DFT results

revPBE+D3 gives Mn3O4 (I41/amd) (remark: D3 may have made this false) a bulk elastic modulus of 124 GPa. In the lab, it shows a bulk modulus of 132.6 GPa (synchrotron X-ray diffraction to 7.2 GPa).

r2SCAN, at 300 K with vibrations gives the Sc-Pd-Zn compound ScPdZn (#62) a V(300 K) from r2SCAN with phonon contributions of 17.26 Å3/atom.

r2SCAN+rVV10 gives Pa-3 CuS2(100) on Pm-3m SrTiO3(100) a shortest interatomic distance across the interface of 2.68 Å and an interfacial dipole shift of -0.616 eV.

HSE06 gives Pb2Np3S8 (C2/m) a calculated smallest valence-to-conduction band separation at the same k-point of 1.93 eV.

r2SCAN gives InGaPSb (#160) (using the InAlPSb cell parameters) a lowest zone-centre optic mode frequency (negative when imaginary) of 34.85 1/cm.

r2SCAN+rVV10 gives a-Ge28Se20S52 (at.%) (remark: a learned potential made the glass; this method failed its lab check; its conductivities tend to be low) an Allen–Feldman (AF) thermal conductivity at T = 300 K of 0.173 W m⁻¹ K⁻¹ and a thermal diffusivity at 300 K of 0.134 mm²/s.

HSE06 + spin-orbit coupling predicts that holes in the valence band of BaSr4S5 (barium strontium sulfide) (#71) has a highest power factor normalised by the relaxation time at 300 K of 18 ×10¹⁰ W/(m K² s), a highest power factor normalised by the relaxation time at 600 K of 42 ×10¹⁰ W/(m K² s) and a highest power factor normalised by the relaxation time at 900 K of 60 ×10¹⁰ W/(m K² s).

r2SCAN predicts that Y6GaSe2S3 (#12) has a bare plasma frequency ω_pl of 4.00 eV, an rms electron group velocity at E_F of 6.50 ×10⁵ m/s, a ρλ of 20.5 ×10⁻¹⁶ Ω m², a minimum plasma frequency of 3.85 eV, a largest intraband plasma frequency of 4.25 eV and a product of resistivity and electron mean free path along the most favourable axis of 18.8 ×10⁻¹⁶ Ω m².

r2SCAN predicts that the (10-10) surface of SrZn2F6 (P-31m) (ending in 2 F over Zn) has a calculated surface gap of 5.37 eV.

r2SCAN+U+rVV10 shifted to the HSE06 gap gives Rb2PbNiCl6 (rubidium lead nickel chloride) (#225) a static refractive index n(0) of 1.88, a high-frequency dielectric constant of 3.53, a RI at 589 nm of 1.95, a reciprocal dispersive power of 15, a direct absorption edge (α = 1 μm⁻¹) of 3.43 eV and a calculated onset–gap separation (E_onset − E_gap) of 0.09 eV.

r2SCAN with HSE06 band edges gives antisite P on the Zn sublattice (P_Zn) in chalcopyrite ZnGeP2 (#122) a no-phonon line energy for hole trapping by the defect in charge state 0 of 1.11 eV, a relaxation energy for hole capture in charge state 0 of 0.39 eV, an average phonon energy ⟨ħω⟩ for hole trapping at a defect of charge 0 of 26 meV, a lower bound on the Huang–Rhys factor S for hole capture in charge state 0 of 15.1, a ΔE_b (classical, nonradiative hole capture, q = 0) of 0.34 eV and a luminescence peak if a centre of charge 0 captures a hole radiatively of 0.72 eV.

r2SCAN predicts that the Ca-Ag-In compound Ca3AgIn3 (#12) has a Ca 3d partial density of states at the Fermi level per eV per Ca atom of 0.35, an Ag 4d partial density of states at the Fermi level per eV per Ag atom of 0.051, an In 5s partial density of states at the Fermi level per eV per In atom of 0.040 and an In 5p partial density of states at the Fermi level per eV per In atom of 0.61.

r2SCAN+U predicts that Mn6OF11 (#5) (calculated at 300 K) has a median free path ℓ of the phonons that carry heat of 11 nm, a median velocity of the phonons responsible for heat conduction of 2.7 km s⁻¹ and a median relaxation time τ of the heat carriers of 3.1 ps.

r2SCAN with HSE06 band edges gives a Si-for-P substitution (Si_P) in arsenopyrite-type RhP2 (#14) (Wyckoff position 4e (0.17, 0.12, 0.81), at the chemical potential limit most favorable to the defect) a defect formation energy ΔH_D,q (q = 0, E_F = E_V) of 1.05 eV and a defect formation energy ΔH_D,q (q = -1, E_F = E_V) of 1.06 eV.

r2SCAN predicts that the Ca-Pt-Ga compound Ca8Pt2Ga (#12) has a mean Bader charge on calcium atoms of 1.17 e, a mean Bader charge on platinum atoms of -3.29 e and a mean Bader charge on gallium atoms of -2.81 e.

r2SCAN predicts that Cu2Mg(PO4)2 (C2) has a hole effective mass m_h* at 3° to the [10−1] axis of 3.5 m_0, a m_h* along b of 4.3 m_0 and a hole effective mass m_h* at 3° to the [101] axis of 14 m_0.

r2SCAN predicts that the Y-Zr compound YZr5 (#38) has a width of the hyperbolic frequency range of 0.00 eV and an average interband contribution to Im(ε) in the 800–2500 nm range of 47.

r2SCAN predicts that the Ag-In-Ga compound Ag7In2Ga2 (#12) has a (ρλ)_max (worst transport axis) of 16.6 ×10⁻¹⁶ Ω m².

r2SCAN gives the Nb-W-Mo compound NbW2Mo4 (#12) (P = 12 GPa) a longest center-to-vertex distance in the Mo coordination polyhedron of 2.753 Å and a ΔV/V of -3.995 %.

r2SCAN predicts that a N-for-O substitution (N_O) in a-O60Sc40 (site-averaged, E_F at the VBM, chemical potentials referenced to molecular N2 and O2) (remark: the same calculation in HSE06 failed its lab check; a learned potential made the glass) has a defect formation enthalpy in charge state +1 of 4.25 eV, a defect formation enthalpy in charge state 0 of 5.58 eV and a defect formation enthalpy in charge state -1 of 6.77 eV.

HSE06 + spin-orbit coupling predicts that electrons in TlAlMo2O8 (P-3m1) has a Seebeck coefficient α for a doping density of 1e+18/cm³ at 300 K of -748 μV/K, a Seebeck coefficient α for a doping density of 1e+19/cm³ at 300 K of -551 μV/K, a Seebeck coefficient α for a doping density of 1e+20/cm³ at 300 K of -357 μV/K and a Seebeck coefficient α for a doping density of 1e+21/cm³ at 300 K of -183 μV/K.

HSE06 predicts that BaAl(BO3)F2 (#190) has a calculated energy band gap of 8.3 eV. In experiments on it, the optical gap is 7.52 eV (UV absorption edge).

PBEsol predicts that Ni3SnN (nickel tin nitride) (#221) (ε_biax = +1.5% in the (111) plane) (remark: without LO-TO splitting) has a highest Γ-point phonon frequency of 493 1/cm.

r2SCAN predicts that a randomly mixed alloy of (TixV1−x)2GeC (x = 0.25) (#194) has a mean Ti–C NN distance of 2.10 Å and a mean V–C NN distance of 2.04 Å.

r2SCAN+rVV10 gives HgI3 (mercury iodide) (#5) an elastic stiffness C46 of -1.1 GPa.

r2SCAN+rVV10 with HSE06 band edges predicts that a La-for-Sr substitution (La_Sr) in Sr2SnS4 (strontium tin sulfide) (#40) (Wyckoff site 4a, x = 0, y = 0, z = 0) (remark: further charges may be stable) has an unpaired electron count at charge +1 of 0.00 and an unpaired electron count at charge 0 of 1.

PBEsol gives Cs4CdZnGe2 (cesium cadmium zinc germanide) (#12) (ε_biax = -1.5% in the (001) plane) a m_e* of 0.37 m_0.

r2SCAN predicts that the La-Zr-Ni compound LaZrNi2 (#123) has an interband imaginary permittivity ε″ at 0.5 eV of 45, an interband imaginary permittivity ε″ at 0.75 eV of 40, an interband imaginary permittivity ε″ at 1 eV of 28, an interband imaginary permittivity ε″ at 1.25 eV of 27, an interband imaginary permittivity ε″ at 1.5 eV of 19 and an interband imaginary permittivity ε″ at 2 eV of 17.

PET-OMat-S (machine-learned potential) predicts that MgCdSn2P2As2 (#1) (uniaxially strained by +3% along [100]) (remark: without LO-TO splitting) has a highest Γ-point phonon frequency of 330 1/cm.

r2SCAN+rVV10 predicts that titanium (11-20)/antimonene monolayer (remark: the sheet didn't stay whole) has a work of separation without relaxation of 4.12 J/m2, an interfacial spacing of 1.46 Å, a contact work function of 3.30 eV and a vacuum level with the sheet relative to that without it of 1.02 eV.

HSE06 predicts that interstitial C next to interstitial N in 4H-SiC (P63mc) has a total magnetic moment in charge state +1 of 0 Bohr magnetons and a total magnetic moment in charge state -1 of 0 Bohr magnetons.

r2SCAN gives hexagonal Ho(OH)3 a Ho 5d orbital occupancy per atom of 1.2, a Ho 5d-band center vs. VBM (occupied states) of -2.96 eV, an O 2p orbital occupancy per atom of 5.0, an O 2p-band center vs. VBM (occupied states) of -2.60 eV, a H 1s orbital occupancy per atom of 0.3 and a H 1s-band center vs. VBM (occupied states) of -5.41 eV.